DFT results

| formula | symmetry | system | lab value | method | remark | result |
|---|---|---|---|---|---|---|
| tetragonal AlTiC2 | No. 123 | - | - | r2SCAN | - | 300 K lattice-scattering resistivity in the basal plane 19.87 uOhm cm; c-axis ρ_e-ph at room temperature 18.09 uOhm cm; electron-phonon coupling constant λ 0.663; mean free path l_e of conduction electrons at room temperature 4.488 nm |
| monoclinic Ga3AlN4 | No. 8 | - | - | r2SCAN | - | G_Hill 115.5 GPa; E_VRH 290.9 GPa; maximum zone-centre phonon frequency ω_max of the modelled cell 713.0 1/cm; ΔH_mix relative to AlN (P63mc) and GaN (P63mc) 4.721 meV per atom; Voigt-Reuss-Hill Poisson ratio ν_VRH 0.259; empirically estimated Vickers hardness 17.45 GPa |
| rhombohedral AuRbF6 | No. 148 | n-type conduction | - | HSE06 with spin–orbit coupling | The electrons are so heavy that they may hop rather than move in bands, which the calculation assumes | S at carrier concentration 1e+18 cm⁻³ and T = 900 K -880 uV/K; S at carrier concentration 1e+19 cm⁻³ and T = 900 K -682 uV/K; S at carrier concentration 1e+20 cm⁻³ and T = 900 K -483 uV/K; S at carrier concentration 1e+21 cm⁻³ and T = 900 K -283 uV/K |
| Al2BiSbO8 | Immm | - | - | LDA | - | hole effective mass (harmonic mean over directions) 1.246 m0; ΔH_mix relative to AlBiO4 (Cmmm) and AlSbO4 (Cmmm) 5.941 meV per atom; maximum zone-centre phonon frequency ω_max of the modelled cell 746.4 1/cm |
| orthorhombic AmCsI3 | No. 63 | - | - | r²SCAN+rVV10 | - | total magnetic moment per atom 1.40 μB per atom |
| BaTi2P2O | P4/mmm | - | - | r2SCAN | - | resistivity–mean free path product along the worst axis 155 ×10⁻¹⁶ Ω m² |
| trigonal Sc2CF2 | No. 164 | at 300 K | - | r²SCAN+rVV10 | - | frequency at 50% cumulative lattice thermal conductivity 123 1/cm; frequency at 90% cumulative lattice thermal conductivity 271 1/cm |
| orthorhombic calcium tantalum oxynitride | No. 26 | (100)-oriented surface, half a layer of CaO termination above O | - | r2SCAN | - | surface energy σ 1.64 J/m2 |
| orthorhombic Hg3Te2Se | No. 44 | - | - | r2SCAN | - | bulk modulus B_0 43 GPa |
| monoclinic SnCa5Br12 | No. 12 | - | - | r²SCAN+rVV10 | - | m_h* (7° from a) 4.0 m0; hole effective mass along the b axis 4.0 m0; m_h* (7° from c*) 12 m0 |
| SbO(AsO4) | P212121 | at 300 K | - | r2SCAN | - | ω at 50% κ_ph accumulation (100 nm grains) 69 1/cm; ω at 90% κ_ph accumulation (100 nm grains) 170 1/cm |
| Ta2Nb5Ru | Pbam | - | - | r2SCAN | - | L* (CIELAB colour) 82; CIE 1976 a* coordinate -1; CIELAB b* (+ yellow, − blue) 3; chroma in the CIE L*a*b* colour space 3 |
| ilmenite sodium bismuthate | - | - | - | r²SCAN+rVV10 | - | calculated E_g (direct) 1.87 eV |
| hexagonal NiZr2P2 | No. 194 | n-type conduction | - | r²SCAN with spin–orbit coupling | The undoped crystal's own electrons and holes change the coefficient by 10 μV/K or more up to 10²¹ per cm³ at 300 K, up to 10²¹ at 600 K and up to 10²¹ at 900 K, and the second set's often at heavier doping and lower temperature too. Those values hang on the overlap, and on giving electrons and holes the same relaxation time. r2SCAN can close a real gap. HSE06 gives these bands no gap | S at carrier concentration 1e+18 cm⁻³ and T = 600 K -23 uV/K; S at carrier concentration 1e+19 cm⁻³ and T = 600 K -23 uV/K; S at carrier concentration 1e+20 cm⁻³ and T = 600 K -24 uV/K; S at carrier concentration 1e+21 cm⁻³ and T = 600 K -34 uV/K |
| triclinic C14H14MoO6 | No. 2 | - | - | r²SCAN+rVV10 | - | effective hole mass along a direction tilted 5° from the c axis 20 m0 |
| WC(10-11)/Ag4SiO4(101) | - | - | - | r²SCAN+rVV10 | this method failed a lab check: work of separation | work of separation (WoS) 3.31 J/m2 |
| monoclinic TiGa2O5 | No. 15 | - | - | r2SCAN | - | elastic constant C44 89.6 GPa; elastic constant C55 89.7 GPa; elastic constant C66 88.5 GPa; elastic constant C15 17.2 GPa; elastic constant C25 23.1 GPa; elastic constant C35 -0.2 GPa |
| cubic NiCo3Si8 | No. 221 | at 600 K | - | r2SCAN | metallic, and in good metals electrons carry most of the heat; by r2SCAN, their part is 86 W/(m K) at 300 K; the lattice part leaves out scattering by electrons, so may be too high | κ_ph 14 W m⁻¹ K⁻¹; monoisotopic lattice thermal conductivity 14 W m⁻¹ K⁻¹; lattice thermal conductivity at a grain size of 100 nm 11 W m⁻¹ K⁻¹; lattice thermal diffusivity 4.5 mm²/s; isochoric heat capacity Cv 3.15 MJ/(m³ K); heat-capacity-weighted anharmonic linewidth-to-frequency ratio in percent 1.2 |
| A15 niobium-germanium | - | -1.5% uniaxial strain along [001] | unstrained Nb3Ge (Pm-3n): volume = 17.25 Å³/atom (diffraction) | WC | - | average volume per atom 16.6 Å³/atom |
| Cd4Se2STe | Cmmm | - | - | r2SCAN | doubtful | lowest zone-center optical phonon frequency (negative if imaginary) -33.20 1/cm |
| Ni12IrZn3 | P4/mmm | - | - | r2SCAN | - | d_NN(Ni–Zn) 2.48 Å; shortest Ni–Ni bond length 2.49 Å; d_NN(Ni–Ir) 2.52 Å |
| cubic GaRhRuNb | No. 216 | - | - | HSE06 | - | calculated bandgap 0.00 eV |
| monoclinic PtSeS | No. 12 | - | - | r²SCAN+rVV10 | - | energy above the convex hull 15 meV per atom; energy of cohesion 4.40 eV atom⁻¹; D_calc 7.93 g cm⁻³; ΔH_f (incl. SOC) -0.427 eV atom⁻¹ |
| Sr3Cu2Sn4 | C2/m | - | - | r2SCAN | - | real permittivity ε′ at 633 nm 3.9; optical dielectric constant (imaginary part, 633 nm) 15 |